First-principles data

AgTi₃S₆ (space group P-31c) by r²SCAN -> cell volume per atom 19.6 A^3/atom
IrTaO₄ (space group I4₁md) by r²SCAN -> cell volume per atom 11.3 A^3/atom
B2 AuZn (space group Pm-3m), [111] axis strained uniaxially by +0.5% by GGA-PBEsol -> cell volume per atom 15.3 A^3/atom [measured: unstrained AuZn (Pm-3m): volume 16.23 Å³/atom (diffraction)]
LaCu2Si2 (space group I4/mmm) by GGA-PBE -> cell volume per atom 17.3 A^3/atom
V₃Fe₂SiC₃ (space group P4/mmm) by r²SCAN -> cell volume per atom 9.8 A^3/atom
LaLuV₂O₈ (space group I-4m2) by PET-OMAD-S (machine-learned potential) -> cell volume per atom 14.2 A^3/atom
RbBSe₂ (space group C2/c) by r2SCAN+rVV10 -> cell volume per atom 26.3 A^3/atom
B₂Se₂S (space group Cmcm) by HSE06+D3 -> cell volume per atom 19.6 A^3/atom
BaSr₂Cd₃Sb₄ (space group I-42d) by r2SCAN+rVV10 -> cell volume per atom 30.2 A^3/atom
Lu₂HgSe₄ (space group P2/m) by r2SCAN+rVV10 -> cell volume per atom 27.5 A^3/atom
GaBrCl₂ (space group C2/m) by rev-vdW-DF2 -> cell volume per atom 29.5 A^3/atom
AlSiTe₃ (space group P-31m) by vdW-DF3-opt2 -> cell volume per atom 28.9 A^3/atom
Pd₃Si₄Br₂₂ (space group P-1) by r2SCAN+rVV10 -> cell volume per atom 32.7 A^3/atom
Ca₅La₄Pd₆ (space group R3) by r²SCAN -> cell volume per atom 27.1 A^3/atom
copper(II) telluride (space group P6₃/mmc) by r2SCAN+rVV10 -> cell volume per atom 20.2 A^3/atom [measured: CuTe (Pmmn): volume 21.37 Å³/atom (diffraction)]
MgCdTe2 (space group P3m1) by DFT-LDA -> cell volume per atom 32.4 A^3/atom
Cs₂NaTlF₆ (space group R-3m) by r²SCAN -> cell volume per atom 19.0 A^3/atom
SrIn₂ (space group Imma) by r²SCAN -> cell volume per atom 29.9 A^3/atom
HgTe (space group F-43m), at 8 GPa by PBE+D3(BJ) -> cell volume per atom 31.0 A^3/atom [measured: HgTe (F-43m) at ambient pressure: volume 33.70 Å³/atom (diffraction)]
B1 neodymium monoselenide by GGA-PBE -> cell volume per atom 26.7 A^3/atom [measured: volume 24.25 Å³/atom (diffraction)]
SbNH₂Cl₈ (space group C2) by r2SCAN+D4 -> cell volume per atom 22.8 A^3/atom
cadmium germanium nitride (space group R-3m) by PET-MAD-S 1.6 (machine-learned potential) -> cell volume per atom 10.9 A^3/atom
K4HfTe3Cl2 (space group C2/m) by r2SCAN+rVV10 -> cell volume per atom 32.8 A^3/atom
sulvanite Cu3NbTe4 (space group P-43m) by GGA-PBEsol -> cell volume per atom 25.2 A^3/atom
hexagonal yttrium sulfide fluoride by r²SCAN -> cell volume per atom 19.8 A^3/atom [measured: volume 19.88 Å³/atom (diffraction)]
SnCu₂ (space group I4/mmm) by r²SCAN -> cell volume per atom 15.5 A^3/atom
CuAsCl (space group R-3m) by r²SCAN -> cell volume per atom 21.5 A^3/atom
Mn₇Ir₆ (space group I4/mmm) by r²SCAN -> cell volume per atom 13.7 A^3/atom
H₂₀Si₁₇O₇F₁₄ (space group P1) by r2SCAN+rVV10 -> cell volume per atom 14.9 A^3/atom
CsRbPdC₂ (space group P3m1) by r2SCAN+rVV10 -> cell volume per atom 27.3 A^3/atom
RbOH·H2O (space group Cmc21) by r2SCAN+rVV10 -> cell volume per atom 11.5 A^3/atom
Sc₂SbFeO₆ (space group Cm) by GGA-PBEsol -> cell volume per atom 16.0 A^3/atom